Calculated properties

* Cu4ZnGe (space group Cmcm): r²SCAN absolute value of the nuclear quadrupole coupling constant of germanium 29.8 MHz, maximum germanium nuclear quadrupole resonance (NQR) frequency 4.82 MHz
* orthorhombic PrTe₂Se (space group Cmcm): r²SCAN+rVV10 dNN(Pr–Se) 3.02 Å, smallest tellurium–tellurium separation d_min 3.03 Å
* rhombohedral Na₂AgPbCl₆ (space group R3): r²SCAN+rVV10 DOS at the Fermi level (SOC included) 0.26 per eV per atom
* BiIn3S6 (space group P21/m): r²SCAN+rVV10 shifted to the HSE06 gap refractive index extrapolated to infinite wavelength 2.90, electronic dielectric constant 8.42, real part of the complex refractive index at 589 nm 3.25, optical birefringence (λ → ∞) 0.145, 589 nm birefringence 0.156, direct absorption onset at α = 1 μm⁻¹ 2.53 eV
* Cu2InAlS4 (space group I-42m), holes: HSE06 with spin–orbit coupling Seebeck coefficient at 900 K and a carrier concentration of 1e+18 cm⁻³ 765 uV/K, Seebeck coefficient at 900 K and a carrier concentration of 1e+19 cm⁻³ 566 uV/K, Seebeck coefficient at 900 K and a carrier concentration of 1e+20 cm⁻³ 371 uV/K, Seebeck coefficient at 900 K and a carrier concentration of 1e+21 cm⁻³ 191 uV/K
* B4P3Sb (space group P3m1): r²SCAN theoretical Eg (direct) 1.420 eV
* Ba2NiPtO6 (space group P-3m1), holes: r²SCAN+U with spin–orbit coupling (remark: The undoped crystal's own electrons and holes change the coefficient by 10 μV/K or more up to 10¹⁹ per cm³ at 900 K, and the second set's often at heavier doping and lower temperature too. Those values, of which some even have their sign reversed, hang on the gap, and on giving electrons and holes the same relaxation time. HSE06 gives these bands a gap of 2.47 eV; The holes are so heavy that they may hop rather than move in bands, which the calculation assumes) Seebeck coefficient at 900 K and a carrier concentration of 1e+18 cm⁻³ -332 uV/K, Seebeck coefficient at 900 K and a carrier concentration of 1e+19 cm⁻³ 568 uV/K, Seebeck coefficient at 900 K and a carrier concentration of 1e+20 cm⁻³ 447 uV/K, Seebeck coefficient at 900 K and a carrier concentration of 1e+21 cm⁻³ 248 uV/K
* amorphous Ge24As12Te64: r²SCAN+rVV10 (remark: a learned potential made the glass) specific heat capacity in the harmonic approximation at 500 K 0.228 J/(g K), specific heat capacity in the harmonic approximation at 600 K 0.229 J/(g K)
* Pt3Sn2Sb (space group Cmcm): r²SCAN N_5d(EF) of Pt in states/(eV·Pt atom) 0.27, N_5s(EF) of Sn in states/(eV·Sn atom) 0.094, N_5p(EF) of Sn in states/(eV·Sn atom) 0.36, N_5s(EF) of Sb in states/(eV·Sb atom) 0.072, N_5p(EF) of Sb in states/(eV·Sb atom) 0.36
* hexagonal SrTl₂ (space group P6₃/mmc), (101̄2) surface: RPBE (remark: relaxed again to a volume 11% larger than its try's) E_ads(N) from RPBE 1.09 eV
* tetragonal Ta₂Se (space group P4/nmm), +3% biaxial strain parallel to (001), zero out-of-plane strain: HISS theoretical band gap 0.00 eV [observed: unstrained Ta2Se (P4/nmm): band gap 0 eV (a metal, no gap)]
* monoclinic CaMo₂O₅ (space group P2₁/m): SOGGA theoretical band gap 0.00 eV
* Hf2Ti2CN3 (space group P4mm): GGA-PBEsol frequency of the lowest Γ-point optical mode (negative values denote imaginary frequencies) 116.1 1/cm, phonon-limited in-plane resistivity ρab at room temperature 19.43 uOhm cm, c-axis ρe-ph at room temperature 54.01 uOhm cm, electron-phonon coupling strength λ 0.698, electron mean free path at room temperature 4.108 nm
* cubic MgTiIrGa (space group F4̄3m), hole carriers: HSE06 with spin–orbit coupling Seebeck coefficient at 900 K and a carrier concentration of 1e+18 cm⁻³ 783 uV/K, Seebeck coefficient at 900 K and a carrier concentration of 1e+19 cm⁻³ 590 uV/K, Seebeck coefficient at 900 K and a carrier concentration of 1e+20 cm⁻³ 394 uV/K, Seebeck coefficient at 900 K and a carrier concentration of 1e+21 cm⁻³ 217 uV/K
* hexagonal BaAuAs (space group P6₃/mmc): r²SCAN+rVV10 Re(ε) at 633 nm 15, imaginary part of the dielectric constant at a wavelength of 633 nm 11
* monoclinic Pd₈Ga₂Sn (space group C2/m): r²SCAN average volume of palladium atoms by Bader partitioning 16.2 Å^3, average volume of gallium atoms by Bader partitioning 11.3 Å^3, average volume of tin atoms by Bader partitioning 16.0 Å^3